Computed values

According to r²SCAN, AuGe<sub>3</sub>Sc<sub>3</sub> in #12 has an unscreened Drude plasma energy of 2.26 eV, a smallest eigenvalue of the unscreened plasma frequency tensor of 1.96 eV, an energy of the lowest plasmon mode of 15.42 eV, a total solar absorptance of an opaque surface of 48 %, a VLT (10 nm film) of 25 % and a hyperbolic bandwidth of 0.00 eV.
At the rVV10 level, SSb<sub>4</sub>SeTe<sub>4</sub> in #8 shows a bulk modulus K of 36 GPa.
According to r²SCAN, YZnGe in P-6m2 has a dip position in the reflection spectrum of 400 nm and a reflectivity at the dip of 41 %.
At the r²SCAN level, DyO<sub>8</sub>RbSe<sub>2</sub> in #147 shows an electron DOS effective mass of 0.60 m₀, an effective density of states at the conduction band edge at room temperature of 1.2e+19 per cm³, an energy separation to the next conduction band of 1.21 eV, a hole mass of 10 m₀, a m*<sub>DOS</sub>,h of 18 m₀ and a valence-band effective DOS at room temperature of 1.9e+21 per cm³.
According to r2SCAN with HSE06 band edges, a silver contact on aluminum nitride (000-1) (remark: this method failed its lab check) has an n-type Schottky barrier of 5.19 eV and a p-type Schottky barrier of 0.41 eV.
According to r²SCAN, jadeite (AlNaO<sub>6</sub>Si<sub>2</sub>) in #15 has an rms displacement u<sub>rms</sub> of Si along [100] at T = 298 K of 0.056 Å, an rms displacement of Si along the b axis at 298 K of 0.058 Å, a root mean square atomic displacement (Si, ∥ c, 298 K) of 0.057 Å, an rms displacement u<sub>rms</sub> of O along [100] at T = 298 K of 0.072 Å, an rms displacement of O along the b axis at 298 K of 0.075 Å and a root mean square atomic displacement (O, ∥ c, 298 K) of 0.074 Å.
According to r²SCAN, AlCNbZr in #187 has a unit-cell parameter a of 3.195 Å, a c of 14.30 Å, a density of 5.862 g/cm^3 and an average nearest-neighbor distance of 2.410 Å.
At the HSE06 level, TeO2 in Pnma shows a calculated lowest direct bandgap of 4.40 eV. When TeO2 (alpha-TeO2 (paratellurite), P41212) is measured, the smallest direct gap is 3.79 eV (powder, diffuse reflectance spectroscopy).
According to r²SCAN, As<sub>2</sub>CeZr in #166 has an enthalpy of formation of -1.5 eV per atom.
At the r²SCAN level, Ga<sub>2</sub>PdSc<sub>4</sub>Zn in #166 shows a G of 47.0 GPa, a modulus of elasticity in tension of 121 GPa, a transverse contraction ratio of 0.28, a density of 5.52 g/cm^3, a modulus of hydrostatic compression of 93.1 GPa and a universal anisotropy index A^U of 0.88.
At the r2SCAN + SOC level, hexagonal Pt<sub>2</sub>Si (remark: The undoped crystal's own electrons and holes change the coefficient by 10 μV/K or more up to 10²¹ per cm³ at 300 K, up to 10²¹ at 600 K and up to 10²¹ at 900 K, and the second set's often at heavier doping and lower temperature too. Those values hang on the overlap, and on giving electrons and holes the same relaxation time. HSE06 gives these bands no gap) shows a Seebeck coefficient S (undoped, DOS scattering, 300 K) of -3 μV K⁻¹, a Seebeck coefficient S (undoped, DOS scattering, 600 K) of -6 μV K⁻¹ and a Seebeck coefficient S (undoped, DOS scattering, 900 K) of -15 μV K⁻¹.
According to r²SCAN, Pb<sub>2</sub>Pd<sub>3</sub>Te in #63 has a bulk modulus K of 93 GPa.
At the r2SCAN+U level, FeGe2O4 in Imma shows a calculated band gap of 1.0 eV.
According to r²SCAN, the (1 3 0) face of Cu<sub>3</sub>O<sub>6</sub>V in #36 has a surface electron affinity χ from a semilocal functional of 6.50 eV and a surface IE (semilocal DFT) of 7.24 eV.
At the r2SCAN+rVV10 level, Ge<sub>3</sub>SbTe<sub>4</sub>Y<sub>8</sub> in #166 shows a magnitude of the Sb quadrupole coupling constant of 19.8 MHz and a highest zero-field quadrupole resonance frequency of the Sb nuclei of 5.93 MHz.
According to SevenNet-0+D3(BJ) (machine-learned potential), Cl<sub>4</sub>Cs<sub>2</sub>Yb in #139 (+1.5% biaxial (001) strain at constant perpendicular cell length) has a wavenumber of the lowest-lying optical phonon at the Brillouin zone centre (negative if imaginary) of 29.78 cm⁻¹.
According to r²SCAN, CdK<sub>2</sub>Te<sub>2</sub> in #72 has a cell volume per atom of 39 Å3/atom.
According to r²SCAN, an a-SiO<sub>2</sub>/mostly crystalline HfO<sub>2</sub> interface with a 50/50 Dy/La mixed-oxide layer (remark: a learned potential made the glass) has a ΔV<sub>th</sub> of -0.479 V, an added stack thickness Δt of 2.745 Å and an energy difference ΔE per cation relative to the parent oxide crystal of -0.327 eV.
At the r²SCAN level, NbZr in #74 shows a cell volume per atom of 20 Å3/atom.
According to r²SCAN, CoMo<sub>3</sub>Zr<sub>2</sub> in #166 has a zirconium electric field gradient (V<sub>zz</sub>) of -3.51 ×10²¹ V/m², a zirconium electric field gradient (EFG) asymmetry parameter of 0.04, a magnitude of the Zr quadrupole coupling constant of 14.9 MHz, a highest zero-field quadrupole resonance frequency of the Zr nuclei of 4.48 MHz, a molybdenum electric field gradient (V<sub>zz</sub>) of -5.23 ×10²¹ V/m² and a molybdenum electric field gradient (EFG) asymmetry parameter of 0.64.
At the r²SCAN level, AgCa<sub>2</sub>Ga in #225 shows a Re ε<sub>r</sub> at 633 nm wavelength of -2.3 and an imaginary part of the relative permittivity at 633 nm of 5.7.
At the r²SCAN level, AuGeSi<sub>2</sub>Sr<sub>2</sub> in #69 shows a germanium electric field gradient (V<sub>zz</sub>) of 4.91 ×10²¹ V/m², a germanium electric field gradient (EFG) asymmetry parameter of 0.92, a magnitude of the Ge quadrupole coupling constant of 23.3 MHz, a highest zero-field quadrupole resonance frequency of the Ge nuclei of 3.60 MHz and a silicon electric field gradient (V<sub>zz</sub>) of 1.78 ×10²¹ V/m².
According to r2SCAN+rVV10 with HSE06 band edges, a selenium-on-antimony antisite defect in Sb<sub>2</sub>Se<sub>2</sub>Te in #160 (site 3a: 0 0 0) has a zero-phonon line for electron capture in charge state 0 of 0.38 eV, a lattice relaxation energy for electron capture by the 0 charge state of 0.21 eV, a mean phonon energy of the q → q − 1 electron-capture transition with q = 0 of 14 meV, a lower-bound estimate of the Huang–Rhys parameter S for electron trapping in charge state 0 of 15.1 and a classical energy barrier to non-radiative electron capture by the defect in charge state 0 of 0.03 eV.
At the r²SCAN level, CeCu2NpO2S2 in P4mm, no. 99 shows a number of electrons in occupied 5d states per Ce atom of 1.3, an occupied Ce 5d band center relative to the valence band maximum of -5.41 eV, a number of electrons in occupied 4f states per Ce atom of 1.2, an occupied Ce 4f band center relative to the valence band maximum of -0.59 eV, a number of electrons in occupied 3d states per Cu atom of 9.8 and an occupied Cu 3d band center relative to the valence band maximum of -3.44 eV.